Computed values

PBEsol+DMFT gives CoWSc (space group Imma) an electronic heat capacity coefficient of 5.133 mJ/(mol K²).

r2SCAN predicts that Au2Pd8Mg (space group C2/m) has a formation energy relative to the convex hull of 12 meV/atom, an E_coh of 3.98 eV/atom, a Fermi-level density of states of 0.98 per eV per atom, an unrenormalized Sommerfeld coefficient γ0 of 25.3 mJ/(mol K²), a volumetric mass density of 12.4 g/cm³ and an energy of formation including the spin-orbit interaction of -0.227 eV/atom.

r²SCAN+rVV10 gives Ag2SrSb2 (space group P4/nmm) a formation energy relative to the convex hull of 33 meV/atom, an E_coh of 3.26 eV/atom, a Fermi-level density of states of 0.25 per eV per atom, an unrenormalized Sommerfeld coefficient γ0 of 3.00 mJ/(mol K²), a volumetric mass density of 7.06 g/cm³ and an energy of formation including the spin-orbit interaction of -0.489 eV/atom.

r2SCAN gives GaInV4N2 (space group P-6m2) a formation energy relative to the convex hull of 65 meV/atom, an E_coh of 4.97 eV/atom, a Fermi-level density of states of 0.57 per eV per atom, an unrenormalized Sommerfeld coefficient γ0 of 10.72 mJ/(mol K²) and a volumetric mass density of 6.82 g/cm³.

r2SCAN predicts that Ga2MoV3C2 (space group P3m1) has a formation energy relative to the convex hull of 25 meV/atom, an E_coh of 5.54 eV/atom, a Fermi-level density of states of 0.52 per eV per atom, an unrenormalized Sommerfeld coefficient γ0 of 9.84 mJ/(mol K²) and a volumetric mass density of 7.05 g/cm³.

PBEsol+DMFT gives BaNiPdGa (space group P2/m) (1 + 1 superlattice) an electronic heat capacity coefficient of 4.980 mJ/(mol K²).

r2SCAN gives CaMg8Ga4 (space group I4/mmm) a formation energy relative to the convex hull of 46 meV/atom, an E_coh of 2.26 eV/atom, a Fermi-level density of states of 0.34 per eV per atom, an unrenormalized Sommerfeld coefficient γ0 of 10.5 mJ/(mol K²) and a volumetric mass density of 3.14 g/cm³.

r2SCAN gives ZnMg2TeO6 (space group R3) a vibrational entropy S_vib at T = 50 K of 7 J/(mol K), a vibrational entropy S_vib at T = 100 K of 33 J/(mol K), a vibrational entropy S_vib at T = 200 K of 101 J/(mol K), a vibrational entropy S_vib at T = 298 K of 165 J/(mol K), a vibrational entropy S_vib at T = 600 K of 312 J/(mol K) and a vibrational entropy S_vib at T = 1000 K of 432 J/(mol K).

r2SCAN gives Ca2InN (space group Cmcm) a superconducting energy gap of 0.46 meV, a relative spread of the superconducting gap of 120 %, a London length λL of 95 nm, a SC coherence length (ξ) of 120 nm, a phonon-enhanced Sommerfeld coefficient of 5.2 mJ/(K² mol of formula units) and a N(EF) for both spins of 0.30 per eV per atom. In experiments on it, the Sommerfeld coefficient is 4.24 mJ/(mol K²) (below 1.2 K, from the heat capacity, on a polycrystal).

PBEsol+DMFT gives RhGaSb (space group F-43m) an electronic heat capacity coefficient of 2.865 mJ/(mol K²).

PBEsol+DMFT predicts that Ni2Co3Y (space group P6/mmm) has an electronic heat capacity coefficient of 74.46 mJ/(mol K²).

r2SCAN gives ZnScSi (space group Pnma) a formation energy relative to the convex hull of 12 meV/atom, an E_coh of 3.98 eV/atom, a Fermi-level density of states of 0.56 per eV per atom, an unrenormalized Sommerfeld coefficient γ0 of 3.93 mJ/(mol K²) and a volumetric mass density of 4.65 g/cm³.

r2SCAN gives Hf3ZnGa3 (space group C2/m) a formation energy relative to the convex hull of 16 meV/atom, an E_coh of 4.68 eV/atom, a Fermi-level density of states of 0.40 per eV per atom, an unrenormalized Sommerfeld coefficient γ0 of 6.58 mJ/(mol K²), a volumetric mass density of 10.87 g/cm³ and an energy of formation including the spin-orbit interaction of -0.525 eV/atom.

PBEsol+DMFT predicts that TiCo6Si5 (space group Cmmm) has an electronic heat capacity coefficient of 32.04 mJ/(mol K²).

r2SCAN predicts that Ni2TiZr2 (space group Immm) has a formation energy relative to the convex hull of 63 meV/atom, an E_coh of 5.38 eV/atom, a Fermi-level density of states of 1.21 per eV per atom, an unrenormalized Sommerfeld coefficient γ0 of 14.25 mJ/(mol K²) and a volumetric mass density of 6.88 g/cm³.

PBEsol+DMFT predicts that CuCoIrW (space group F-43m) (under 2 GPa pressure) has an electronic heat capacity coefficient of 19.896 mJ/(mol K²).